Pt₁₀TaHf [No. 12] | r2SCAN | unit-cell parameter a: 7.896 Å | lattice parameter b: 8.041 Å | c-axis lattice parameter: 6.258 Å | theoretical density: 20.35 g/cm3 | average nearest-neighbor distance ⟨dNN⟩: 2.750 Å | conventional unit cell angle β: 108.4 °
WAl [P4/nmm] | PBEsol | unit-cell parameter a: 3.239 Å | c-axis lattice parameter: 5.803 Å | theoretical density: 11.50 g/cm3 | average nearest-neighbor distance ⟨dNN⟩: 2.686 Å | minimum distance from W to any other atom: 2.665 Å
CdO [Fm-3m], Te substituting for Cd, 1 in 16 | r2SCAN | unit-cell parameter a: 4.776 Å | average nearest-neighbor distance at the 6-coordinate dopant site: 2.250 Å | relative change in volume per atom: 3.319 %
Au₃Ti [No. 69] | r2SCAN | unit-cell parameter a: 5.990 Å | lattice parameter b: 5.999 Å | c-axis lattice parameter: 7.554 Å | theoretical density: 15.63 g/cm3 | average nearest-neighbor distance ⟨dNN⟩: 2.839 Å | mean bond length at the Au site for 12-fold coordination: 2.892 Å
Ba₄NaSb₃O₁₂ [No. 229] | r2SCANh | unit-cell parameter a: 8.273 Å [lab value: a = 8.221 Å (cubic)]
In₈P₃As₂Sb₃ [No. 8] | PBEsol | unit-cell parameter a: 7.551 Å | lattice parameter b: 4.360 Å | c-axis lattice parameter: 28.71 Å
AsOFCl₂ [No. 14], P = 2 GPa | r2SCAN+D3(BJ) | unit-cell parameter a: 8.977 Å | lattice parameter b: 5.536 Å | c-axis lattice parameter: 8.865 Å | theoretical density: 3.062 g/cm3 | average nearest-neighbor distance ⟨dNN⟩: 1.826 Å | smallest first-neighbour distance of oxygen: 1.618 Å
NiVSi [No. 156] | PBEsol | unit-cell parameter a: 3.785 Å | c-axis lattice parameter: 9.672 Å
LiNaRb₂Te₂ [No. 115] | r2SCAN | unit-cell parameter a: 5.096 Å | c-axis lattice parameter: 8.149 Å
K2Zn(CN)4 [Fd-3m] | B3LYP | unit-cell parameter a: 12.724 Å [lab value: a = 12.54 Å (spinel)]
Ni₄Co₇Ru [No. 156] | PBEsol | unit-cell parameter a: 2.492 Å | c-axis lattice parameter: 23.86 Å
In₂RhS₄ [No. 74], N_S defect (next to 3 In and 1 Rh), 1 out of 16 | r2SCAN | unit-cell parameter a: 7.385 Å | lattice parameter b: 7.568 Å | c-axis lattice parameter: 10.32 Å | average nearest-neighbor distance at the 4-coordinate dopant site: 2.185 Å | relative change in volume per atom: -3.244 %
Sr₃Ba₃As₂PBr₃ [No. 8], +2.4% isotropic strain within the (010) plane | r2SCAN | unit-cell parameter a: 8.222 Å | lattice parameter b: 13.71 Å | c-axis lattice parameter: 8.302 Å | theoretical density: 4.118 g/cm3 | average nearest-neighbor distance ⟨dNN⟩: 3.182 Å | smallest first-neighbour distance of barium: 3.166 Å
Au₄Pd₅Mg₄ [No. 12], Hg_Au defect (site 1 of 2), 12.5% Hg-doped | r2SCAN | unit-cell parameter a: 14.44 Å | lattice parameter b: 4.051 Å | c-axis lattice parameter: 10.19 Å | average nearest-neighbor distance at the 12-coordinate dopant site: 2.918 Å | relative change in volume per atom: 0.882 %
LuN [Fm-3m] | r2SCANh | unit-cell parameter a: 4.742 Å [lab value: a = 4.765 Å (295 K, powder X-ray diffraction)]
Ga₈TeSe₅S₂ [No. 6], Pb_Ga defect (site 1 of 8), 1 out of 32 | r2SCAN+D3(BJ) | unit-cell parameter a: 6.526 Å | lattice parameter b: 3.772 Å | c-axis lattice parameter: 16.24 Å | average nearest-neighbor distance at the 4-coordinate dopant site: 2.761 Å | relative change in volume per atom: 1.309 %